Computed values

Ca<sub>3</sub>La<sub>2</sub>Ge<sub>3</sub>O<sub>12</sub> (space group Ia-3d) | r2SCAN | average volume per atom 14.1 Å^3/atom
KAuSe<sub>2</sub> (space group P4/mbm), -1% biaxial strain in the (100) plane | HSE06 | average volume per atom 28.4 Å^3/atom [measured: unstrained KAuSe2 (P4/mbm): volume = 27.16 Å³/atom (diffraction)]
zinc-blende CdSe (space group F-43m) | r2SCAN+rVV10 | average volume per atom 28.4 Å^3/atom [measured: CdSe (P63mc): volume = 28.05 Å³/atom (diffraction)]
YPt<sub>2</sub>Al<sub>3</sub> (space group P6/mmm) | MACE-MPA-0 (machine-learned potential) | average volume per atom 17.5 Å^3/atom
half-Heusler DyPtSb | PET-OMat-S (machine-learned potential) | average volume per atom 24.1 Å^3/atom
wadsleyite (Mg2SiO4) (space group Imma) | r2SCAN | average volume per atom 9.6 Å^3/atom [measured: volume = 9.61 Å³/atom (diffraction)]
BaCu<sub>2</sub> (space group Fd-3m) | r2SCAN | average volume per atom 21.0 Å^3/atom
ZrWMo<sub>2</sub>Si<sub>8</sub> (space group P4/mmm) | MS0 | average volume per atom 14.1 Å^3/atom
ZnNi9O10 (space group P-1) | r2SCAN+U | average volume per atom 9.2 Å^3/atom
Pb<sub>2</sub>STe (space group Cmmm) | r2SCAN | average volume per atom 30.6 Å^3/atom
Ti<sub>3</sub>HfC<sub>4</sub> (space group Cmmm), -1% biaxial strain in the (001) plane | r2SCAN | average volume per atom 10.6 Å^3/atom
C11H17CoNO7S2 (space group C2/c) | r2SCAN+rVV10 | average volume per atom 9.8 Å^3/atom
MoCl<sub>3</sub> (molybdenum(III) chloride) (space group Pm-3m) | r2SCAN | average volume per atom 27.2 Å^3/atom [measured: MoCl3 (C2/c): volume = 22.32 Å³/atom (diffraction)]
HfV<sub>2</sub>C (space group Cmmm) | LDA | average volume per atom 12.9 Å^3/atom
Rb<sub>3</sub>Ag<sub>3</sub>MgCl<sub>8</sub> (space group R-3m) | r2SCAN+rVV10 | average volume per atom 27.5 Å^3/atom
NiICl<sub>4</sub> (space group C2/c) | r2SCAN+U+rVV10 | average volume per atom 26.3 Å^3/atom